Reported measurements

[measured] TbBi2BrO4 (P4/mmm, 8 atoms per cell, diffraction): cell volume = 138 Å³